crystal, symmetry, case, functional, remark, result, expt.
B1 Co2 Fe1, Pnma, -, BEEF-vdW, -, DOS near EF (about ±0.4 eV) 0.901 states/eV per atom; spin polarisation near the Fermi level -60.13 %; maximum spin magnetic moment on a single atom 2.496 Bohr magnetons, -
Ca2 La1 Na1 O4, P2/m, -, r2SCAN, -, La quadrupolar coupling constant CQ (absolute value) 64.3 MHz; frequency of the uppermost La NQR line 13.8 MHz, -
Ba2 Bi1 Ga11 O20, Cm, -, r2SCAN, -, Ba 5p electron count per atom (filled states) 5.9; mean energy of the filled barium 5p states measured from the valence band edge -10.06 eV; Bi 6s electron count per atom (filled states) 1.7; mean energy of the filled bismuth 6s states measured from the valence band edge -8.06 eV; Bi 6p electron count per atom (filled states) 1.3; mean energy of the filled bismuth 6p states measured from the valence band edge -3.03 eV, -
Hf1 N4 Y2 Zr1, P2/m, -, r2SCAN, -, C11 424 GPa; C12 108 GPa; C13 122 GPa; C22 426 GPa; C23 122 GPa; C33 422 GPa, -
Cu8 La1 Zn4, I4/mmm, -, r2SCAN, -, bare Drude plasma energy 5.05 eV; lowest of the three principal unscreened plasma energies 4.55 eV; lowest plasmon energy 12.31 eV; quasi-static Q_LSPR (−ε1/ε2) at 633 nm 1.1; solar absorptivity of the opaque material 27 %; VLT (10 nm film) 32 %, -
WN on a Ge(110) substrate, -, -, r2SCAN, -, interface energy per unit area -0.87 J/m2, -
brownmillerite-type Ca2MnAlO5, -, -, r²SCAN+U, -, Mn 3d electron count per atom (filled states) 4.9; EF-referenced center of mass of the occupied Mn 3d partial DOS -4.07 eV; Al 3p electron count per atom (filled states) 0.7; EF-referenced center of mass of the occupied Al 3p partial DOS -4.70 eV; O 2p electron count per atom (filled states) 5.3; EF-referenced center of mass of the occupied O 2p partial DOS -3.68 eV, -
La2YAs2, P4/mbm, -, r²SCAN+rVV10, -, ħω_p 2.41 eV; rms Fermi velocity ⟨v_F²⟩^(1/2) 2.78 ×10⁵ m/s; ρλ 25.9 ×10⁻¹⁶ Ω m²; smallest principal plasma frequency 2.23 eV; maximum plasma frequency 2.74 eV; resistivity scaling figure of merit ρλ for the best axis 20.4 ×10⁻¹⁶ Ω m², -
In4AlP5, I-4, -, HSE06, -, calculated bandgap 1.87 eV, "Al0.2In0.8P (P63mc): band gap = 1.8 eV (nanostructure, 300 K, broad cathodoluminescence peak assigned to the shell)"
NiSb on a ZnO(0001) substrate, -, -, r2SCAN, -, interface energy per unit area 1.15 J/m2, -
fcc Au(110)/β-PbF2(110), -, -, r²SCAN+rVV10 with HSE06 band edges, this method failed a lab check: a barrier's change between two metals on one substrate, electron barrier height 2.15 eV; hole barrier height 3.28 eV, -
Ge4 La1 Rh2 Y1, C2/m, "Si atom occupying a Ge lattice site (Si(Ge)) (site 2 of 3), substitution level 1/16", HSE06, -, DOS near EF (about ±0.4 eV) 0.300 states/eV per atom, -
Ir1 La4 Pt1 Se2, P2/m, -, r²SCAN+rVV10, -, formation energy from the elements -1.60 eV atom⁻¹, -
Cd2 Hg1 Se5 Zn2, R3m, "(11-20) surface plane, thickness t = 8.3 Å", HISS, -, surface ionization energy 6.50 eV, -
YZr3C2S2, P3m1, -, r2SCAN, -, shortest Zr–C distance 2.32 Å; shortest Y–C distance 2.47 Å; shortest Zr–S distance 2.68 Å, -
C2 Cu1 N1 Zr4, R-3m, "(11-20) surface plane, thickness t = 8.2 Å", r2SCAN, -, DOS near EF (about ±0.2 eV) 0.409 states/eV per atom, -
Li2 N2 Ti1, P-3m1, under uniaxial strain of -1.2% in the [1-100] direction, HSE06, -, calculated bandgap 1.82 eV, -
Co2 Cu1 Ti3, P4/mmm, +1.5% (001) biaxial strain, LDA, -, DOS near EF (about ±0.2 eV) 1.192 states/eV per atom; maximum spin magnetic moment on a single atom 0.000 Bohr magnetons, -
U4CoGa12, Im-3m, -, r2SCAN, -, average vibrational frequency of the uranium atoms 109 cm-1; average vibrational frequency of the cobalt atoms 183 cm-1; average vibrational frequency of the gallium atoms 146 cm-1, -
non-crystalline (SiO2)0.66(TiO2)0.25(SrO)0.09, -, -, r²SCAN+rVV10, a learned potential made the glass; this method failed its lab check; its conductivities tend to be low, Allen–Feldman thermal conductivity κAF at T = 100 K 0.441 W/m-K; Allen–Feldman thermal conductivity κAF at T = 150 K 0.600 W/m-K; Allen–Feldman thermal conductivity κAF at T = 200 K 0.708 W/m-K; Allen–Feldman thermal conductivity κAF at T = 250 K 0.786 W/m-K; Allen–Feldman thermal conductivity κAF at T = 400 K 0.925 W/m-K; Allen–Feldman thermal conductivity κAF at T = 500 K 0.976 W/m-K, -
F6 Fe1 Fr2, I4/mmm, -, r²SCAN+U, -, electron effective mass 9.90 m₀, -
Al3 Be8 Tc1, P3m1, -, r2SCAN, -, dNN(Be–Be) 2.15 Å; shortest Be–Al distance 2.45 Å; shortest Tc–Be distance 2.49 Å, -
hexagonal lanthanum oxide, -, C atom occupying an O lattice site (C(O)), HSE06, the host may rearrange around C_O(+6); C_O(+6) may not be converged; shallow levels aren't counted, most positive stable charge state 6 e, -
AsSeBr, R3m, -, PET-OMat-S+D3(BJ) (machine-learned potential), -, cell volume per atom 25.9 A^3/atom, -
Ag1 In2 Sn2, Fmm2, -, SOGGA, -, cell volume per atom 23.3 A^3/atom, -
C6H6NO8PrS, P-1, -, r²SCAN+rVV10, 4f levels left out, calculated bandgap 3.26 eV, -
Al3 In2 Ni1 Y3, P-62m, -, HSEsol, -, calculated bandgap 0.00 eV, -
Pt2 Sb1 Sn1 Sr1, P2_1/m, -, r2SCAN, -, mean Bader charge on strontium atoms 1.46 e; mean Bader charge on platinum atoms -1.16 e; mean Bader charge on tin atoms 0.59 e; mean Bader charge on antimony atoms 0.27 e, -
Ir2S3, R-3c, at 600 K, r2SCAN, -, median mean free path of heat-carrying phonons 60 nm; median speed of heat-carrying phonons 2.7 km/s; median relaxation time τ of the heat carriers 21 ps, -
calcium peroxide, C2/c, F atom occupying an O lattice site (F(O)), r²SCAN with HSE06 band edges, -, PL band width W(300 K) for electron capture by the 0 state 0.70 eV, -
Ce1 F8 Li2 Lu1, I-4, -, r²SCAN+U, -, shortest Li–F distance 1.89 Å; shortest Lu–F distance 2.21 Å; shortest Ce–F distance 2.36 Å, -
Ca1 Ni2 Y1, Amm2, -, r2SCAN, -, real part of the dielectric function at 633 nm -2.4; dielectric loss factor ε″ at 633 nm wavelength 17, -